DFT results

InAgS₂ (R3̄m, No. 166) was studied in r²SCAN, where its constant-volume heat capacity at 50 K equals 35.2 J/(mol K), its constant-volume heat capacity at 100 K equals 60.4 J/(mol K), its constant-volume heat capacity at 200 K equals 84.4 J/(mol K), its constant-volume heat capacity at 298 K equals 92.0 J/(mol K), its constant-volume heat capacity at 600 K equals 97.6 J/(mol K) and its constant-volume heat capacity at 1000 K equals 99.2 J/(mol K).
Within r2SCAN+rVV10, NiPSe₃ (C2/m, No. 12) is found to have a constant-volume heat capacity at 50 K of 36.0 J/(mol K), a constant-volume heat capacity at 100 K of 75.0 J/(mol K), a constant-volume heat capacity at 200 K of 103.5 J/(mol K), a constant-volume heat capacity at 298 K of 113.5 J/(mol K), a constant-volume heat capacity at 600 K of 121.5 J/(mol K) and a constant-volume heat capacity at 1000 K of 123.5 J/(mol K).
Within PBEsol+DMFT, Co2AgAl3 (P4/mmm) is found to have an electronic heat capacity coefficient of 10.416 mJ/(mol K²).
Within PBEsol+DMFT, FeSb2 (I4/mcm) is found to have an electronic heat capacity coefficient of 63.90 mJ/(mol K²).
Within r²SCAN, YRuIn3 (Pm-3m) is found to have an E_hull of 11 meV per atom, an energy of cohesion of 3.94 eV atom⁻¹, a DOS(E_F) of 0.30 per eV per atom, a Sommerfeld constant without mass enhancement of 3.50 mJ/(mol K²) and a density ρ of 8.35 g cm⁻³.
Within r²SCAN, Ga₃SrGe (I4mm, No. 107) is found to have an E_hull of 44 meV per atom, an energy of cohesion of 3.25 eV atom⁻¹, a DOS(E_F) of 0.23 per eV per atom, a Sommerfeld constant without mass enhancement of 2.70 mJ/(mol K²) and a density ρ of 5.70 g cm⁻³.
Within r²SCAN, Cu₂CaSi (Cmcm, No. 63) is found to have an E_hull of 51 meV per atom, an energy of cohesion of 3.93 eV atom⁻¹, a DOS(E_F) of 0.41 per eV per atom, a Sommerfeld constant without mass enhancement of 3.84 mJ/(mol K²) and a density ρ of 4.62 g cm⁻³.
Within r2SCAN with the coupling to phonons, Sn₄As₃ (R3̄m, No. 166) is found to have an electronic specific heat coefficient γ calculated with r2SCAN of 7.14 mJ/(mol K²). Measurements on it find a Sommerfeld coefficient of 6.657 mJ/(mol K²) (in a structure assigned to a non-centrosymmetric group, from 0.37 to 2 K, by heat capacity, on a single crystal).
Within r2SCAN+rVV10, melt-quenched amorphous Ge₁₇Si₃₃S₅₀ (at.%) (remark: a learned potential made the glass) is found to have a S_vib(300 K) of 3.24 k_B per atom and a zero-point energy of 50.5 meV per atom.
Within r2SCAN+rVV10, TmCsSiS₄ (P2₁2₁2₁, No. 19) is found to have a 50 K vibrational entropy of 34.3 J/(mol K), a 100 K vibrational entropy of 85.4 J/(mol K), a 200 K vibrational entropy of 166.6 J/(mol K), a 298 K vibrational entropy of 224.7 J/(mol K), a 600 K vibrational entropy of 338.8 J/(mol K) and a 1000 K vibrational entropy of 425.6 J/(mol K).
Within LDA, TaAl (P-6m2) is found to have a softest optical mode frequency at q = 0 (negative if unstable) of 173.7 1/cm, an average linear CTE at room temperature of 6.754 ppm/°C, a CTE perpendicular to c at room temperature of 7.110 ppm/°C, a c-axis coefficient of thermal expansion (CTE) at room temperature of 6.041 ppm/°C, a Grüneisen parameter at room temperature of 1.469 and a C_p at room temperature of 46.92 J/(mol K). Measurements on TaAl (phase not stated) find a linear thermal expansion coefficient of 11.43 10⁻⁶/K.
Within r2SCAN+U, ScNi₂Ac₃O₉ (P3̄m1, No. 164) is found to have an E_hull of 25 meV per atom, a DOS(E_F) of 0.05 per eV per atom, a Sommerfeld constant without mass enhancement of 1.8 mJ/(mol K²), a density ρ of 8.79 g cm⁻³ and a spin-orbit-corrected formation energy per atom of -2.927 eV atom⁻¹.
Ti₃S₃Se₂Te (P3m1, No. 156) (on the lattice of Mo3S3Se2Te) was studied in PBEsol+DMFT, where its electronic heat capacity coefficient equals 16.623 mJ/(mol K²).
Within r²SCAN, CuRhMg₃ (Cmcm, No. 63) is found to have an E_hull of 46 meV per atom, an energy of cohesion of 3.16 eV atom⁻¹, a DOS(E_F) of 0.37 per eV per atom, a Sommerfeld constant without mass enhancement of 4.30 mJ/(mol K²) and a density ρ of 4.90 g cm⁻³.
Within r²SCAN, PtFeSb₄ (P2/m, No. 10) is found to have an E_hull of 52 meV per atom, an energy of cohesion of 3.64 eV atom⁻¹, a DOS(E_F) of 0.23 per eV per atom, a Sommerfeld constant without mass enhancement of 3.24 mJ/(mol K²), a density ρ of 9.15 g cm⁻³ and a spin-orbit-corrected formation energy per atom of -0.210 eV atom⁻¹.
Ga₂Ag₉Sr (I4₁/amd, No. 141) was studied in r2SCAN, harmonic, where its ratio of the frequencies just above and just below the lowest phonon gap in r2SCAN (1 for a gapless spectrum) equals 1, its zero-point energy E_ZP from r2SCAN phonons equals 18.7 meV per atom and its S_vib(298 K, r2SCAN) equals 547 J/(mol K).
SnZn₂Rh₄Mg (R3̄m, No. 166) was studied in r²SCAN, where its E_hull equals 11 meV per atom, its energy of cohesion equals 4.27 eV atom⁻¹, its DOS(E_F) equals 0.30 per eV per atom, its Sommerfeld constant without mass enhancement equals 5.60 mJ/(mol K²), its density ρ equals 9.85 g cm⁻³ and its spin-orbit-corrected formation energy per atom equals -0.554 eV atom⁻¹.
NbNi6Al (P4/mmm) was studied in r²SCAN, where its E_hull equals 0.0 meV per atom, its energy of cohesion equals 5.12 eV atom⁻¹, its DOS(E_F) equals 0.15 per eV per atom, its Sommerfeld constant without mass enhancement equals 2.88 mJ/(mol K²) and its density ρ equals 8.54 g cm⁻³.
Within r2SCAN+rVV10, Ni2HfSe3 (P21/m) is found to have an E_hull of 112 meV per atom, an energy of cohesion of 4.89 eV atom⁻¹, a DOS(E_F) of 0.52 per eV per atom, a Sommerfeld constant without mass enhancement of 7.32 mJ/(mol K²), a density ρ of 7.26 g cm⁻³ and a spin-orbit-corrected formation energy per atom of -0.782 eV atom⁻¹.
IrRu₃Sc₂ (R3̄m, No. 166) was studied in PBEsol+DMFT, where its electronic heat capacity coefficient equals 13.998 mJ/(mol K²).
La₃AsTe₂ (C2/m, No. 12) was studied in r2SCAN+rVV10, where its E_hull equals 0.0 meV per atom, its energy of cohesion equals 5.35 eV atom⁻¹, its DOS(E_F) equals 0.48 per eV per atom, its Sommerfeld constant without mass enhancement equals 6.78 mJ/(mol K²), its density ρ equals 6.40 g cm⁻³ and its spin-orbit-corrected formation energy per atom equals -1.884 eV atom⁻¹.
Within r²SCAN, AgPd₉Zr₂ (P4/mmm, No. 123) is found to have an E_hull of 1 meV per atom, an energy of cohesion of 4.87 eV atom⁻¹, a DOS(E_F) of 0.36 per eV per atom, a Sommerfeld constant without mass enhancement of 10.2 mJ/(mol K²) and a density ρ of 10.89 g cm⁻³.
MgBa₂Se₃ (Pnma, No. 62) was studied in r2SCAN+rVV10, where its constant-volume heat capacity at 50 K equals 66.0 J/(mol K), its constant-volume heat capacity at 100 K equals 111.0 J/(mol K), its constant-volume heat capacity at 200 K equals 136.8 J/(mol K), its constant-volume heat capacity at 298 K equals 143.4 J/(mol K), its constant-volume heat capacity at 600 K equals 148.2 J/(mol K) and its constant-volume heat capacity at 1000 K equals 148.8 J/(mol K).
SrBa₂SeO₆ (Fm3̄m, No. 225) was studied in PBEsol, where its average linear CTE at room temperature equals 11.77 ppm/°C, its Grüneisen parameter at room temperature equals 1.791, its C_p at room temperature equals 204.9 J/(mol K), its S(298.15 K) equals 252.0 J/(mol K) and its softest optical mode frequency at q = 0 (negative if unstable) equals 50.42 1/cm.
Within r2SCAN+rVV10, Na4LiPa3Te8 (R-3m) is found to have an E_hull of 24 meV per atom, an energy of cohesion of 4.04 eV atom⁻¹, a DOS(E_F) of 0.46 per eV per atom, a Sommerfeld constant without mass enhancement of 17.4 mJ/(mol K²), a density ρ of 6.01 g cm⁻³ and a spin-orbit-corrected formation energy per atom of -1.108 eV atom⁻¹.
Within r2SCAN+U, harmonic, at constant volume, LiNbO3-type TiZnO₃ (element: Zn) is found to have a r2SCAN+U harmonic constant-volume heat capacity at 298 K of 96.0 J/(mol K).
Within r²SCAN, ZnFe (Pmma, No. 51) is found to have an E_hull of 18 meV per atom, an energy of cohesion of 3.07 eV atom⁻¹, a DOS(E_F) of 0.41 per eV per atom, a Sommerfeld constant without mass enhancement of 1.92 mJ/(mol K²) and a density ρ of 7.98 g cm⁻³.
Ca₅Sr₄ (I4/mmm, No. 139) was studied in r²SCAN, where its E_hull equals 26 meV per atom, its energy of cohesion equals 1.94 eV atom⁻¹, its DOS(E_F) equals 1.07 per eV per atom, its Sommerfeld constant without mass enhancement equals 22.77 mJ/(mol K²) and its density ρ equals 2.08 g cm⁻³.
Within r²SCAN, Sc4IrAu2Zn (R-3m) is found to have an E_hull of 18 meV per atom, an energy of cohesion of 4.75 eV atom⁻¹, a DOS(E_F) of 0.60 per eV per atom, a Sommerfeld constant without mass enhancement of 11.36 mJ/(mol K²), a density ρ of 9.33 g cm⁻³ and a spin-orbit-corrected formation energy per atom of -0.822 eV atom⁻¹.
GaIn₆ (C2/m, No. 12) was studied in r²SCAN, where its energy of cohesion equals 2.44 eV atom⁻¹, its DOS(E_F) equals 0.46 per eV per atom, its Sommerfeld constant without mass enhancement equals 7.56 mJ/(mol K²) and its density ρ equals 7.02 g cm⁻³.
TiInSe₂ (P6̄m2, No. 187) was studied in r²SCAN, where its E_hull equals 100 meV per atom, its energy of cohesion equals 3.96 eV atom⁻¹, its DOS(E_F) equals 0.27 per eV per atom, its Sommerfeld constant without mass enhancement equals 2.60 mJ/(mol K²) and its density ρ equals 5.89 g cm⁻³.
Within r²SCAN, Ag2Au3Zn3 (Immm) is found to have an E_hull of 29 meV per atom, an energy of cohesion of 2.71 eV atom⁻¹, a DOS(E_F) of 0.27 per eV per atom, a Sommerfeld constant without mass enhancement of 5.12 mJ/(mol K²), a density ρ of 12.98 g cm⁻³ and a spin-orbit-corrected formation energy per atom of -0.163 eV atom⁻¹.